DFT results

Compound  Symmetry  Case  Functional  Remark  Magnetic moment [μB per atom]  experimental value
Ag<sub>2</sub>Co<sub>8</sub>Ni  C2/m, no. 12  -  r²SCAN  -  1.4  -
Sc<sub>6</sub>Mg<sub>2</sub>Co  Amm2, no. 38  -  r²SCAN  -  0.2  -
MnSe  P-3m1  -  rev-vdW-DF2+SOC  not the ground state  1.2  -
PbSc<sub>2</sub>RuO<sub>6</sub>  R3, no. 146  (0001)-plane biaxial strain: +2%, cell clamped out of plane  HSE  -  0.2  -
TaW<sub>4</sub>Sn  I4/mmm, no. 139  -  r²SCAN  -  0.0  -
UCoAs2  P4/nmm  -  r²SCAN  -  0.6  net moment = 0.45 μB/atom (roughly)
La2FeCoO6  R-3  -2.25% uniaxial strain along [0001], other dimensions held  BLYP  -  0.5  -
La<sub>7</sub>Y<sub>2</sub>  P-62m, no. 189  -  r²SCAN  -  0.0  -
Fe<sub>2</sub>PdS<sub>4</sub>  Imma, no. 74  -  r²SCAN+rVV10  -  0.1  -
VPt<sub>2</sub>Al<sub>4</sub>  R-3m, no. 166  -  r²SCAN  not the ground state  0.0  -
SrRuTeO<sub>6</sub>  P312, no. 149  -  LDA  -  0.2  -
rock-salt BaO  Fm-3m  -  HSE  -  0.0  -
Fe<sub>4</sub>SnSe<sub>3</sub>S<sub>2</sub>  P4/nmm, no. 129  -  r²SCAN+rVV10  -  0.0  -
Rb<sub>3</sub>Ba<sub>2</sub>NpSe<sub>6</sub>  C2/m, no. 12  -  r²SCAN+rVV10  -  0.0  -
Sr3Fe2TeO9  P-3m1  -  r²SCAN+U  -  0.0  -
Ba2LaCeTi2N6  P21  -  r²SCAN  the magnetic order is undecided  0.1  -
beryllium acetylide  P6/mmm, no. 191  -  r²SCAN  -  0.0  -
OsCl<sub>3</sub>F  Pmma, no. 51  -  r²SCAN+rVV10  -  0.0  -
TiCoIrCu  P4<sub>2</sub>22, no. 93  -  N12  -  0.1  -
Ti<sub>3</sub>MoC<sub>4</sub>  Cmmm, no. 65  -  r²SCAN  -  0.0  -
NaFe<sub>2</sub>BiO<sub>6</sub>  R3, no. 146  moments aligned ferromagnetically  HSE  -  0.8  -
Ir<sub>6</sub>Ga<sub>2</sub>B  Fm-3m, no. 225  -  r²SCAN+rVV10  -  0.0  -
BaLaFe<sub>2</sub>O<sub>6</sub>  Fm-3m, no. 225  -  r²SCAN+U  -  0.0  -
YCd2  P6/mmm  -  r²SCAN  -  0.1  -